Formula	Space group	Case	expt.	Functional	Result
MgIn2SeS3	P1	+3.6% uniaxial strain along [100]	-	GGA-PBEsol	wavenumber of the lowest-lying optical phonon at the Brillouin zone centre (negative if imaginary) 74.50 1/cm; mean high-frequency relative permittivity 5.851; direction-averaged n(0) 2.419
Ac₂NiO₄	I4/mmm	-	-	r2SCAN+U	energy above the hull (EAH) 0.0 meV per atom; mass per unit volume 9.38 g cm⁻³; formation enthalpy with spin-orbit coupling -3.004 eV/atom
Sc2NiZn	P4/mmm	-	-	r²SCAN	D(EF) 0.58 per eV per atom
Y₄Pd₃Si	Pmm2	-	-	r²SCAN	Vzz(Si) -1.21 ×10²¹ V/m²; Si-site field-gradient asymmetry parameter 0.63
Tl2Pb2NpO6	C2/m	-	-	r²SCAN	size of the spin moment per neptunium atom with spin-orbit interaction included 0.92 μB; spin contribution to the total magnetic moment with SOC 0.95 μB per formula unit
HfIrSb	P4̄2m	-	-	r2SCAN+SOC	computed Eg 0.00 eV
SrCaTi2N4	P4mm	-	-	DFT-LDA	cell volume per atom 13.4 Å³ per atom
BaAg₂SnS₄	I222	-	-	r²SCAN	powder SHG coefficient 7.38 pm/V; max. d_SHG (all polarizations parallel) 10.1 pm/V; Miller's rule coefficient Δ 0.061 pm/V
Sc₃Hf₂N₄	R3̄m	-0.5% [0001] uniaxial strain	-	r²SCAN	unit-cell parameter a 3.200 angstrom; c-axis length 39.18 angstrom; mass per unit volume 7.854 g cm⁻³; average nearest-neighbor distance 2.239 angstrom; d_min(Sc–first shell) 2.222 angstrom; longest Sc–X distance (X = first-shell neighbor) 2.260 angstrom
RhNbO₄	C2/m	-	-	HSE	computed Eg 2.55 eV
FeAlO(PO₄)	P2₁/c	absolute temperature 300 K	-	r2SCAN+U	median mean free path Λ of thermal energy carriers 63 nm; thermal-conductivity-weighted median phonon group velocity 3.2 km/s; median lifetime of heat-carrying phonons 15 ps
XeC2O4F2	C2/m	-	-	SCAN+rVV10	computed Eg 3.50 eV
Sr-terminated SrHfO₃(101) with a Pb(111) overlayer	-	-	-	r2SCAN+rVV10 with HSE06 band edges	Schottky barrier to the conduction band 2.92 eV
cesium hexabromotungstate(V)	R3m	-	-	r2SCAN+U+rVV10	average partial charge on cesium by Bader partitioning 0.86 e; average partial charge on tungsten by Bader partitioning 2.03 e; average partial charge on bromine by Bader partitioning -0.48 e
In₂Al₂AsP₃	P3m1	-	-	PET-OMAD-S (machine-learned potential)	wavenumber of the lowest-lying optical phonon at the Brillouin zone centre (negative if imaginary) 39.67 1/cm
wolframite-type magnesium tungstate	P2/c	under biaxial strain of +0.8% in the (001) plane	unstrained MgWO4 (P2/c): refractive index = 2.167 (at 1064 nm, greatest principal value, prisms)	r²SCAN	wavenumber of the lowest-lying optical phonon at the Brillouin zone centre (negative if imaginary) 95.44 1/cm; mean high-frequency relative permittivity 4.074; direction-averaged n(0) 2.018
Cr(BF₄)₂	C2/c	absolute temperature 300 K	-	r2SCAN+U	κ_lat (grain size 100 nm) 0.93 W m-1 K-1; thermal diffusivity due to phonons 0.41 mm²/s; CV 2.35 MJ/(m³ K)
MgAuGaSe3	Cm	-	-	PET-MAD-S 1.6 (machine-learned potential)	wavenumber of the lowest-lying optical phonon at the Brillouin zone centre (negative if imaginary) 24.77 1/cm
HfPd₂Au₆(100) surface	C2/m	11.7 Å thick film	-	GGA-PBEsol	surface energy σ 1.24 J/m2
CsKCaBr₄	I4mm	-	-	r2SCAN+rVV10	electron DOS effective mass 0.40 m_e; conduction-band effective DOS at 300 K 6.3e+18 cm⁻³; energy difference between the first and second conduction bands 0.26 eV; mh* 4.0 m_e; hole DOS effective mass 5.6 m_e; Nv at 300 K 3.3e+20 cm⁻³
MgZnO2	I-42d	-	-	r²SCAN	⟨ħω_LO⟩ 77 meV
silver antimony selenide	I4₁/amd	-	-	r²SCAN	ε2^inter(3 eV) 17; ε2^inter(5 eV) 5.7
SnPt₄S₃Se₇	P3m1	under biaxial strain of -1.5% in the (0001) plane	-	r2SCAN+D3(BJ)	strain energy 5.437 meV per atom; average in-plane stress (σxx + σyy)/2 (tensile > 0) -2.741 GPa
HfNb₂In	P4/mmm	-	-	r²SCAN	5d-projected local density of states at the Fermi level per eV per hafnium atom 0.93; 4d-projected local density of states at the Fermi level per eV per niobium atom 1.20; 5s-projected local density of states at the Fermi level per eV per indium atom 0.029; 5p-projected local density of states at the Fermi level per eV per indium atom 0.29